Simulation summary

Calculations on CaAgSn$_{2}$ (I4/mmm) with DFT-r2SCAN yield a shear elastic modulus of 23.6 GPa, a tensile modulus of 61.7 GPa, a Poisson ratio (ν) of 0.31, a mass per unit volume of 6.62 g/cc, a bulk modulus under hydrostatic loading of 53.2 GPa and a universal anisotropy factor A$_{U}$ of 0.85. With DFT-r2SCAN, we obtain for Sr$_{2}$ScAg$_{3}$Sn$_{4}$ (P-4m2) a shear elastic modulus of 23.4 GPa, a tensile modulus of 61.6 GPa, a Poisson ratio (ν) of 0.32, a mass per unit volume of 6.46 g/cc, a bulk modulus under hydrostatic loading of 56.4 GPa and a universal anisotropy factor A$_{U}$ of 0.27. With DFT-r2SCAN, we obtain for Zr$_{3}$Pt$_{4}$Sb$_{4}$ (I-42m) a shear elastic modulus of 53.0 GPa, a tensile modulus of 139 GPa, a Poisson ratio (ν) of 0.31, a mass per unit volume of 10 g/cc, a bulk modulus under hydrostatic loading of 123 GPa and a universal anisotropy factor A$_{U}$ of 0.13. Calculations on Th$_{7}$Fe$_{3}$ (P6$_{3}$mc) with DFT-r2SCAN yield a shear elastic modulus of 18.6 GPa, a tensile modulus of 50.4 GPa, a Poisson ratio (ν) of 0.36, a mass per unit volume of 11.8 g/cc, a bulk modulus under hydrostatic loading of 59.9 GPa and a universal anisotropy factor A$_{U}$ of 0.26. In the lab, CrN2 (P63/mmc) shows a bulk modulus of 286 GPa (in situ high-pressure X-ray diffraction). With DFT-r2SCAN, we obtain for CrN$_{2}$ (P-6m2) a shear elastic modulus of 253 GPa, a tensile modulus of 610 GPa, a Poisson ratio (ν) of 0.21, a mass per unit volume of 5.69 g/cc, a bulk modulus under hydrostatic loading of 328 GPa and a universal anisotropy factor A$_{U}$ of 0.64. Calculations on Ti$_{2}$Fe$_{2}$CoIrGa$_{2}$ (P-4m2) with DFT-r2SCAN yield a shear elastic modulus of 128 GPa, a tensile modulus of 317 GPa, a Poisson ratio (ν) of 0.23, a mass per unit volume of 9.85 g/cc, a bulk modulus under hydrostatic loading of 197 GPa and a universal anisotropy factor A$_{U}$ of 0.08. With DFT-r2SCAN, we obtain for Sc$_{3}$Se$_{4}$ (C2/m) a shear elastic modulus of 42 GPa and a tensile modulus of 101 GPa. Calculations on Co$_{6}$Ni$_{5}$Zn (P4/mmm) with DFT-PBEsol yield a shear elastic modulus of 106 GPa and a tensile modulus of 275 GPa. With DFT-r2SCAN, we obtain for La$_{6}$YAl$_{2}$ (C2/m) a shear elastic modulus of 17.4 GPa, a tensile modulus of 44.4 GPa, a Poisson ratio (ν) of 0.27, a mass per unit volume of 5.46 g/cc, a bulk modulus under hydrostatic loading of 32.0 GPa and a universal anisotropy factor A$_{U}$ of 1.3. Calculations on MoRe$_{4}$N$_{3}$ (P6$_{3}$/mmc) with DFT-r2SCAN yield a shear elastic modulus of 224 GPa and a tensile modulus of 569 GPa. Calculations on Ba$_{12}$PtAu$_{6}$ (R-3) with DFT-r2SCAN yield a shear elastic modulus of 7.5 GPa, a tensile modulus of 20.0 GPa, a Poisson ratio (ν) of 0.34, a mass per unit volume of 6.08 g/cc, a bulk modulus under hydrostatic loading of 20.6 GPa and a universal anisotropy factor A$_{U}$ of 0.62. Calculations on MgIn2VO6 (P1) with r2SCAN+U yield a shear elastic modulus of 75.4 GPa, a tensile modulus of 195 GPa, a Poisson ratio (ν) of 0.29, a mass per unit volume of 5.92 g/cc, a bulk modulus under hydrostatic loading of 154 GPa and a universal anisotropy factor A$_{U}$ of 0.26. Calculations on Pd$_{12}$P$_{2}$H$_{5}$ (Pmm2) with DFT-r2SCAN yield a shear elastic modulus of 39 GPa and a tensile modulus of 107 GPa.